Simulation summary

Ni15Ti4O24 in P-3m1, trigonal / r2SCAN+U / Ni-projected mean phonon frequency 239 cm⁻¹ / Ti-projected mean phonon frequency 364 cm⁻¹ / O-projected mean phonon frequency 445 cm⁻¹
MnTe2O5 in Pbcn / r2SCAN+U, with HSE06's ε∞ / low-frequency dielectric constant 15
face-centered cubic Pt(111) on cubic Li2Te(111) / r2SCAN+rVV10 / shortest distance across the interface 2.40 Å / interface dipole barrier 2.92 eV
Sn2SeS in P21/m, monoclinic / HSE06 with spin-orbit coupling / theoretical VBM–CBM gap 0.8 eV
barium hexachloroplatinate in C2/c, monoclinic, point defect V_Ba / r2SCAN+rVV10 with HSE06 band edges / no. of unpaired electrons for defect charge 0 2 / no. of unpaired electrons for defect charge -1 1 / no. of unpaired electrons for defect charge -2 0.00
BaSrMgAs2 in Cmc21, orthorhombic, at 300 K / r2SCAN+rVV10 / median phonon mean free path for heat conduction 32 nm / median group velocity of heat-carrying phonons 2.0 km/s / median τ of heat-carrying phonons 13 ps
Nb(AsF6)F4 in P-1, triclinic / r2SCAN+rVV10 / shear elastic modulus 7.1 GPa / Young's modulus E 18.4 GPa / lateral contraction ratio ν 0.29 / density 3.59 g cm⁻³ / bulk modulus B 14.0 GPa / universal elastic anisotropy (AU) 1.2
amorphous Zr60Y40 oxide / r2SCAN+rVV10 (remark: a learned potential made the glass) / minimum thermal conductivity at room temperature (Cahill-Pohl model) 1.0 W/(m·K) / Cahill-Pohl lower limit to the thermal conductivity at high T 1.2 W/(m·K) / speed of sound (longitudinal) 5.78 km/s / shear-wave velocity VS 3.01 km/s
CaZrRuO6 in P-31c, trigonal / r²SCAN / compression modulus 107 GPa
Ga7P3As4 in R3, rhombohedral, point defect Bi_As (site 2 of 2), 1 in 8 / r²SCAN / lattice parameter along the a axis 10.51 Å / length of lattice vector c 9.729 Å / avg. dopant–NN distance (4 neighbors) 2.643 Å / atomic volume change ΔΩ/Ω0 2.419 %
HfTiNi2Si8 in P2/m, monoclinic / HSE / theoretical VBM–CBM gap 0.0 eV
PuI2F in R3m, rhombohedral / r2SCAN+rVV10 / theoretical minimum direct energy gap 0.47 eV
LiBeAs in P4/nmm, tetragonal / rev-vdW-DF2, from the elastic constants / longitudinal elastic wave velocity of the polycrystalline aggregate 5.42 km/s / polycrystalline shear wave velocity vs 3.17 km/s / Debye temperature (TD) derived from the elastic tensor 423 K
Fe2CoNi3 in P2/m, monoclinic, on the lattice of Fe2CoPt3 / r²SCAN / magnetization M 1.8 μB/atom
KNaTeO3·3H2O in P31c, (10-10) surface, ending in half a plane of Te2O2 over H / r²SCAN / outward relaxation of surface Te atoms relative to the slab center -0.16 Å / outward relaxation of surface O atoms relative to the slab center 0.24 Å
LaPtGa2Ge in I4mm, tetragonal, (001)-oriented surface, terminated by half a plane of La over Ge / r²SCAN / WF 3.1 eV
YMgAu2 in Fm-3m / r²SCAN / Im ε_inter at ħω = 3 eV 7.1 / Im ε_inter at ħω = 5 eV 6.1
Mg2Al4Si5O18 in Cccm, Sm-for-Mg substitution / HSE (remark: 4f levels left out) / transition level ε(0/1+) measured from the VBM 5.68 eV / transition level ε(0/1+) measured down from the CBM 1.04 eV
Ag2CdSiS4 in Pc, monoclinic / HSE / theoretical VBM–CBM gap 2.6 eV [lab value: Ag2CdSiS4 (Pmn21): band gap 2.56 eV (powder, diffuse reflectance)]
tetragonal NbRu(101) on orthorhombic GeS(100) / r2SCAN+rVV10 (remark: this method failed a lab check: work of separation) / work of separation 2.14 J/m2
CaAu2Si in R-3m, rhombohedral / optB86b-vdW / mean atomic volume 21 A^3/atom
Ag2Co2GeO6 in C2/m, monoclinic / r2SCAN+U / me* (2° from c*) 0.32 m_e / electron mass parallel to the b-axis 0.46 m_e / electron mass 2° off the a-axis 0.55 m_e
MnSiO3 in C2/c / r2SCAN+U / shear elastic modulus 46 GPa / Young's modulus E 119 GPa
Pb2Sb2Te4S in P-3m1, trigonal / r2SCAN's bands fitted to HSE06's (with spin-orbit coupling) / HSE06+SOC band gap of the bands used 0.24 eV
Nb4Ag3 in P6/mmm / GGA-PBEsol / theoretical VBM–CBM gap 0.0 eV
K3LiP2O7 in C2221, orthorhombic / r²SCAN / c-axis electron effective mass 0.50 m_e / electron effective mass along [100] 0.52 m_e / electron mass parallel to the b-axis 0.54 m_e
SrEuAg2S2F2 in P4mm, tetragonal / r²SCAN / mean atomic volume 19 A^3/atom
B1 magnesium selenide / PBEsol+D3 / theoretical minimum direct band gap 2.638 eV [lab value: MgSe (zincblende, F-43m): band gap 4.0 eV]
Zr0.1Hf0.9O2 in Pbca, orthorhombic, disordered solid solution / r²SCAN / mean atomic volume 11 A^3/atom
C2H8FN4O4P in Cc, -1.5% uniaxial strain along [001], other dimensions held / rVV10 / strain energy Es 0.154 meV atom⁻¹ / σ (uniaxial, tension positive) -0.462 GPa
Ca2Pt12Ge7 in P-3 / r²SCAN / density of states at the Fermi level 0.40 per eV per atom
lithium aluminum selenide in Pna21, orthorhombic, p-type transport / r2SCAN+SOC / maximum power factor divided by relaxation time at room temperature 6.5 ×10¹⁰ W/(m K² s) / maximum power factor divided by relaxation time at 600 K 14 ×10¹⁰ W/(m K² s)